Calculated properties

chalcopyrite zinc germanium arsenide (I$\bar{4}$2d) by r²SCAN+rVV10 → V/N 22.3 A^3/atom; vs experiment: volume = 22.40 Å³/atom (diffraction)
NTiZr$_3$ (Pm$\bar{3}$m) by r²SCAN+D3(BJ) → V/N 17.9 A^3/atom
AgCuPt$_4$Ti$_4$ (Pmm2) by r²SCAN → V/N 15.2 A^3/atom
LaVO3 (P21/c) by r²SCAN+U → V/N 12.1 A^3/atom; vs experiment: volume = 12.08 Å³/atom (diffraction)